Computed values

* LiY₆Al₃S₁₄ (P3): r²SCAN+rVV10 compression modulus 69 GPa
* WCr₂Si₆ (C222): DFT (r2SCAN) compression modulus 220 GPa
* ZrTiCu (Cmmm): PET-OMat-S (machine-learned potential) compression modulus 107 GPa
* BaPtS₆ (P-1): r²SCAN+rVV10 compression modulus 24 GPa
* MnIn2SnO6 (R3): r²SCAN+U compression modulus 167 GPa
* Ca₄Bi₆O₁₃ (Amm2): DFT (r2SCAN) compression modulus 64 GPa
* Co₂Si₃O₈ (I2₁2₁2₁): DFT (r2SCAN) compression modulus 63 GPa
* MgGeO₃ (R32): DFT-PBEsol compression modulus 183 GPa; vs lab value: MgGeO3 (R-3): bulk modulus = 180 GPa (single crystal, high-pressure single-crystal X-ray diffraction)